Values from experiment

When Sc3Si3Ni2 (Cmcm, Z = 4, diffraction) is measured, the unit-cell volume is 505.7 Å³, or 15.80 Å³ per atom.
Researchers measured FeTeCl7 (P1, 18 atoms per cell, diffraction) and found that its unit-cell volume is 528.3 Å³, or 29.35 Å³ per atom.
When Bi2MoO6 (Pca21, 36 atoms per cell, diffraction) is measured, the unit-cell volume is 491.1 Å³, or 13.64 Å³ per atom.
Researchers measured BH7CN (P21/c, Z = 8, 100 K, diffraction) and found that its unit-cell volume is 666.3 Å³, or 8.33 Å³ per atom.
Researchers measured CuY (CsCl type, Pm-3m, Z = 1) and found that its unit-cell volume is 42.04 Å³, or 21.02 Å³ per atom.
Researchers measured TmH2ClO2 (P21/m, 12 atoms per cell, 140 K, diffraction) and found that its unit-cell volume is 140.7 Å³, or 11.73 Å³ per atom.
Researchers measured C9H8 (Aea2, Z = 8, 298 K, diffraction) and found that its unit-cell volume is 1378 Å³, or 10.13 Å³ per atom.
Researchers measured Sr3NbGa3(SiO7)2 (P321, Z = 1, single crystal, single-crystal X-ray diffraction) and found that its unit-cell volume is 301.8 Å³, or 13.12 Å³ per atom.
Researchers measured YPd3 (Pm-3m, 4 atoms per cell, diffraction) and found that its unit-cell volume is 67.57 Å³, or 16.89 Å³ per atom.
Researchers measured CaPH5O6 (Cc, Z = 4, 100 K, diffraction) and found that its unit-cell volume is 486.3 Å³, or 9.35 Å³ per atom.
Researchers measured SrFe2As2 (tetragonal, I4/mmm, 10 atoms per cell, 298 K) and found that its unit-cell volume is 189.9 Å³, or 18.99 Å³ per atom.
When MoF6 (Pnma, Z = 4, diffraction) is measured, the unit-cell volume is 415.5 Å³, or 14.84 Å³ per atom.